{"compound": "Pb8Te7I2", "space_group": "C2/m", "method": "r2SCAN+rVV10", "crystal density [g/cm³]": 7.59, "decomposition energy (negative if stable) [meV per atom]": 14, "cohesive energy per atom [eV atom⁻¹]": 3.18}
{"compound": "rock-salt silver(I) chloride", "method": "PBE+D4", "average volume per atom [Å³/atom]": 21.3, "observed": "volume 21.33 Å³/atom (diffraction)"}